Task: estimate the r2SCAN+rVV10 result for bulk Janus 3R-MoSSe.
Answer: mean atomic volume Vat (T = 300 K) 19.43 Å3/atom, mass density at 300 K 5.90 g cm⁻³, static bulk modulus 39 GPa, B(0 K) 38 GPa, B(300 K) 36 GPa and heat capacity Cp at 300 K 66.0 J/(mol K)

Q: What does r2SCAN+rVV10 give for hexagonal Ge2Sb2Te5?
A: The mean atomic volume Vat (T = 300 K) is 30.72 Å3/atom, the mass density at 300 K is 6.17 g cm⁻³, the static bulk modulus is 30 GPa, the B(0 K) is 29 GPa, the B(300 K) is 25 GPa and the heat capacity Cp at 300 K is 224.1 J/(mol K).
Measurements on Ge2Sb2Te5 (P-3m1) find a density of 6.35 g/cm³ (trigonal, single crystal, X-ray density) and a bulk modulus of 44 GPa (trigonal, 298 K, Birch-Murnaghan fit, K' fixed at 4, high-pressure X-ray diffraction). Measurements on Ge2Sb2Te5 (phase not stated) find a heat capacity of 210 J/(mol K).

Q: What does r²SCAN give for Sr7Zr(BO3)6 (R-3)?
A: The mean atomic volume Vat (T = 300 K) is 13.50 Å3/atom, the mass density at 300 K is 4.06 g cm⁻³, the static bulk modulus is 45 GPa, the heat capacity Cp at 300 K is 554 J/(mol K) and the mass-specific heat capacity at 300 K is 0.523 J/(g K).

Task: estimate the r²SCAN result for tetragonal As2F2OSr2Ti2 (No. 139).
Answer: mean atomic volume Vat (T = 300 K) 17.97 Å3/atom, mass density at 300 K 4.87 g cm⁻³, static bulk modulus 76 GPa, B(0 K) 74 GPa, B(300 K) 72 GPa and heat capacity Cp at 300 K 206.1 J/(mol K)

Task: estimate the r²SCAN result for A15 SnTa3.
Answer: mean atomic volume Vat (T = 300 K) 18.66 Å3/atom, mass density at 300 K 14.72 g cm⁻³, static bulk modulus 190 GPa, B(0 K) 189 GPa, B(300 K) 186 GPa and heat capacity Cp at 300 K 100.4 J/(mol K)
In the lab, it shows a volume of 18.36 Å³/atom (diffraction).

Task: estimate the r²SCAN result for orthorhombic CuMgO4V (No. 63).
Answer: mean atomic volume Vat (T = 300 K) 11.15 Å3/atom, mass density at 300 K 4.32 g cm⁻³, static bulk modulus 130 GPa, B(0 K) 125 GPa, B(300 K) 121 GPa and heat capacity Cp at 300 K 135.8 J/(mol K)

Q: What does r²SCAN give for tetragonal Al4BaO12Sb2 (No. 87)?
A: The mean atomic volume Vat (T = 300 K) is 11.40 Å3/atom, the mass density at 300 K is 5.22 g cm⁻³, the static bulk modulus is 162 GPa, the B(0 K) is 157 GPa, the B(300 K) is 156 GPa and the heat capacity Cp at 300 K is 329 J/(mol K).

Q: What does r²SCAN give for Ti7TaC8 (Fm-3m)?
A: The mean atomic volume Vat (T = 300 K) is 10.37 Å3/atom, the mass density at 300 K is 6.13 g cm⁻³, the static bulk modulus is 272 GPa, the B(0 K) is 266 GPa, the B(300 K) is 263 GPa and the heat capacity Cp at 300 K is 282 J/(mol K).

Task: estimate the r²SCAN result for hafnon (HfO4Si).
Answer: mean atomic volume Vat (T = 300 K) 10.85 Å3/atom, mass density at 300 K 6.90 g cm⁻³, static bulk modulus 235 GPa, B(0 K) 230 GPa, B(300 K) 229 GPa and heat capacity Cp at 300 K 100.2 J/(mol K)
Experiment gives it a volume of 10.73 Å³/atom (diffraction) and a density of 6.97 g/cm³ (zircon type (hafnon), synthetic).

Q: What does r²SCAN give for Mg2Si (Fm-3m)?
A: The mean atomic volume Vat (T = 300 K) is 21.54 Å3/atom, the mass density at 300 K is 1.97 g cm⁻³, the static bulk modulus is 58 GPa, the B(0 K) is 57 GPa, the B(300 K) is 55 GPa and the heat capacity Cp at 300 K is 68.4 J/(mol K).
In the lab, it shows a volume of 21.34 Å³/atom (diffraction), a density of 1.9 g/cm³, a bulk modulus of 55 GPa and a heat capacity of 70.29 J/(mol K) (290 to 373 K).

Task: estimate the r²SCAN result for Fe3Co4Al (P4/mmm).
Answer: mean atomic volume Vat (T = 300 K) 11.55 Å3/atom, mass density at 300 K 7.73 g cm⁻³, static bulk modulus 202 GPa, B(0 K) 198 GPa, B(300 K) 194 GPa and heat capacity Cp at 300 K 180.8 J/(mol K)

Task: estimate the r²SCAN result for tetragonal P2Pd2Sr (No. 139).
Answer: mean atomic volume Vat (T = 300 K) 17.97 Å3/atom, mass density at 300 K 6.70 g cm⁻³, static bulk modulus 111 GPa, B(0 K) 109 GPa, B(300 K) 103 GPa and heat capacity Cp at 300 K 124.0 J/(mol K)
Experiment gives it a volume of 17.48 Å³/atom (diffraction).

Task: estimate the r²SCAN result for hexagonal WC (P-6m2).
Answer: mean atomic volume Vat (T = 300 K) 10.48 Å3/atom, mass density at 300 K 15.51 g cm⁻³, static bulk modulus 401 GPa, B(0 K) 394 GPa, B(300 K) 392 GPa and heat capacity Cp at 300 K 35.4 J/(mol K)
In the lab, it shows a volume of 10.38 Å³/atom (300 K, diffraction), a density of 15.7 g/cm³ (simple hexagonal), a bulk modulus of 411.8 GPa (powder, synchrotron XRD in a diamond anvil cell to 50 GPa) and a heat capacity of 35.7 J/(mol K) (298 K).

Q: What does r2SCAN+U give for TiNb3O6 (R-3)?
A: The mean atomic volume Vat (T = 300 K) is 13.20 Å3/atom, the mass density at 300 K is 5.31 g cm⁻³, the static bulk modulus is 164 GPa, the B(0 K) is 160 GPa, the B(300 K) is 159 GPa and the heat capacity Cp at 300 K is 192 J/(mol K).

Q: What does r²SCAN give for pyrite-type NiS2?
A: The mean atomic volume Vat (T = 300 K) is 15.59 Å3/atom, the mass density at 300 K is 4.36 g cm⁻³, the static bulk modulus is 94 GPa, the B(0 K) is 92 GPa, the B(300 K) is 89 GPa and the heat capacity Cp at 300 K is 66.6 J/(mol K).
In experiments on NiS2 (Pa-3), the volume is 15.32 Å³/atom (295 K, diffraction), the density is 4.45 g/cm³ (vaesite, pyrite type, X-ray density from cell), the bulk modulus is 109 GPa (vaesite, isothermal, linear P-V fit to 4 GPa, static compression) and the heat capacity is 70.6 J/(mol K) (298 K).

Task: estimate the r²SCAN result for trigonal BaGe4O9 (No. 150).
Answer: mean atomic volume Vat (T = 300 K) 13.43 Å3/atom, mass density at 300 K 5.05 g cm⁻³, static bulk modulus 99 GPa, B(0 K) 97 GPa, B(300 K) 96 GPa and heat capacity Cp at 300 K 252 J/(mol K)
Experiment gives BaGe4O9 (P3) a volume of 13.17 Å³/atom (diffraction). Experiment gives BaGe4O9 (hexagonal) a density of 5.09 g/cm³.

Q: What does r²SCAN give for tetragonal CuSb2Ti5 (No. 140)?
A: The mean atomic volume Vat (T = 300 K) is 17.59 Å3/atom, the mass density at 300 K is 6.45 g cm⁻³, the static bulk modulus is 120 GPa, the B(0 K) is 118 GPa, the B(300 K) is 115 GPa and the heat capacity Cp at 300 K is 195.2 J/(mol K).

Task: estimate the r²SCAN result for Ruddlesden-Popper Ba2O4Zr (No. 139).
Answer: mean atomic volume Vat (T = 300 K) 17.15 Å3/atom, mass density at 300 K 5.95 g cm⁻³, static bulk modulus 116 GPa, B(0 K) 114 GPa, B(300 K) 111 GPa and heat capacity Cp at 300 K 152.6 J/(mol K)
Measurements on Ba2O4Zr (I4/mmm) find a volume of 17.16 Å³/atom (diffraction).

Q: What does r²SCAN give for 15R-CSi (No. 160)?
A: The mean atomic volume Vat (T = 300 K) is 10.42 Å3/atom, the mass density at 300 K is 3.19 g cm⁻³, the static bulk modulus is 228 GPa, the B(0 K) is 222 GPa, the B(300 K) is 221 GPa and the heat capacity Cp at 300 K is 26.8 J/(mol K).
Experimentally, it has a density of 3.21 g/cm³ (15R) and a bulk modulus of 224 GPa (15R, XRD). Experimentally, CSi (P3m1) has a volume of 10.35 Å³/atom (diffraction). Experimentally, CSi (phase not stated) has a heat capacity of 27 J/(mol K) (300 K).

Task: estimate the r²SCAN result for monoclinic Gd2O3 (No. 12).
Answer: mean atomic volume Vat (T = 300 K) 14.61 Å3/atom, mass density at 300 K 8.24 g cm⁻³, static bulk modulus 143 GPa, B(0 K) 140 GPa, B(300 K) 138 GPa and heat capacity Cp at 300 K 106.0 J/(mol K)
Experimentally, it has a density of 8.298 g/cm³ (monoclinic), a bulk modulus of 114 GPa (powder, sonic resonance) and a heat capacity of 106.7 J/(mol K) (monoclinic, 298 K). Experimentally, Gd2O3 (Ia-3) has a volume of 15.80 Å³/atom (293 K, diffraction).

Q: What does r2SCAN+rVV10 give for chalcopyrite CdP2Sn (No. 122)?
A: The mean atomic volume Vat (T = 300 K) is 25.37 Å3/atom, the mass density at 300 K is 4.80 g cm⁻³, the static bulk modulus is 68 GPa, the B(0 K) is 66 GPa, the B(300 K) is 66 GPa and the heat capacity Cp at 300 K is 90.8 J/(mol K).
Measurements on CdP2Sn (I-42d) find a density of 4.853 g/cm³ (chalcopyrite, X-ray).

Task: estimate the r²SCAN result for beta-Al2O4Sr (No. 173).
Answer: mean atomic volume Vat (T = 300 K) 13.87 Å3/atom, mass density at 300 K 3.52 g cm⁻³, static bulk modulus 87 GPa, B(0 K) 85 GPa, B(300 K) 84 GPa and heat capacity Cp at 300 K 122.5 J/(mol K)
Measurements on Al2O4Sr (P63) find a volume of 13.96 Å³/atom (diffraction). Measurements on Al2O4Sr (P21) find a heat capacity of 119.03 J/(mol K) (298 K).

Task: estimate the r²SCAN result for YScO3 (Pnma).
Answer: mean atomic volume Vat (T = 300 K) 12.38 Å3/atom, mass density at 300 K 4.88 g cm⁻³, static bulk modulus 176 GPa, B(0 K) 172 GPa, B(300 K) 170 GPa and heat capacity Cp at 300 K 99.5 J/(mol K)
Measurements on it find a density of 4.931 g/cm³ (perovskite, from unit-cell volume).

Task: estimate the r²SCAN result for WMo (Fd-3m).
Answer: mean atomic volume Vat (T = 300 K) 15.85 Å3/atom, mass density at 300 K 14.65 g cm⁻³, static bulk modulus 296 GPa, B(0 K) 294 GPa, B(300 K) 291 GPa and heat capacity Cp at 300 K 47.6 J/(mol K)

Task: estimate the r²SCAN result for Sr2NbN3 (C2/c).
Answer: mean atomic volume Vat (T = 300 K) 17.90 Å3/atom, mass density at 300 K 4.80 g cm⁻³, static bulk modulus 77 GPa, B(0 K) 75 GPa, B(300 K) 73 GPa and heat capacity Cp at 300 K 123.0 J/(mol K)

Q: What does r²SCAN give for CaFe2O4-type O4SrY2?
A: The mean atomic volume Vat (T = 300 K) is 14.80 Å3/atom, the mass density at 300 K is 5.28 g cm⁻³, the static bulk modulus is 118 GPa, the B(0 K) is 116 GPa, the B(300 K) is 115 GPa and the heat capacity Cp at 300 K is 148.4 J/(mol K).
As measured, it has a volume of 14.58 Å³/atom (diffraction) and a density of 5.28 g/cm³ (polycrystal, 298 K, 98.8% dense, geometric measurement).

Q: What does r²SCAN give for beta-Ge3N4 (P63/m)?
A: The mean atomic volume Vat (T = 300 K) is 12.41 Å3/atom, the mass density at 300 K is 5.24 g cm⁻³, the static bulk modulus is 199 GPa, the B(0 K) is 194 GPa, the B(300 K) is 194 GPa and the heat capacity Cp at 300 K is 115.5 J/(mol K).
In experiments on it, the bulk modulus is 218 GPa (β). In experiments on Ge3N4 (hexagonal), the density is 5.25 g/cm³ (powder, 298 K).

Q: What does r²SCAN give for double perovskite AlO6Sr2Ta?
A: The mean atomic volume Vat (T = 300 K) is 11.94 Å3/atom, the mass density at 300 K is 6.67 g cm⁻³, the static bulk modulus is 188 GPa, the B(0 K) is 184 GPa, the B(300 K) is 181 GPa and the heat capacity Cp at 300 K is 196 J/(mol K).

Task: estimate the r²SCAN result for orthorhombic AlO4Ta (No. 60).
Answer: mean atomic volume Vat (T = 300 K) 10.10 Å3/atom, mass density at 300 K 7.45 g cm⁻³, static bulk modulus 262 GPa, B(0 K) 256 GPa, B(300 K) 255 GPa and heat capacity Cp at 300 K 105.6 J/(mol K)
As measured, AlO4Ta (Pbcn) has a volume of 10.06 Å³/atom (diffraction) and a density of 7.47 g/cm³ (alumotantite). As measured, AlO4Ta (C2/m) has a heat capacity of 97.08 J/(mol K) (polycrystal, 273 K, DSC).

Q: What does r²SCAN give for tetragonal Be2SeTe (No. 122)?
A: The mean atomic volume Vat (T = 300 K) is 20.04 Å3/atom, the mass density at 300 K is 4.65 g cm⁻³, the static bulk modulus is 68 GPa, the B(0 K) is 66 GPa, the B(300 K) is 66 GPa and the heat capacity Cp at 300 K is 82.4 J/(mol K).

Task: estimate the r²SCAN result for 2H-CuO2Y (No. 194).
Answer: mean atomic volume Vat (T = 300 K) 15.39 Å3/atom, mass density at 300 K 4.97 g cm⁻³, static bulk modulus 124 GPa, B(0 K) 122 GPa, B(300 K) 122 GPa and heat capacity Cp at 300 K 81.6 J/(mol K)

Task: estimate the r²SCAN result for tetragonal Cu4S4Ti (No. 121).
Answer: mean atomic volume Vat (T = 300 K) 17.42 Å3/atom, mass density at 300 K 4.56 g cm⁻³, static bulk modulus 84 GPa, B(0 K) 81 GPa, B(300 K) 78 GPa and heat capacity Cp at 300 K 206.1 J/(mol K)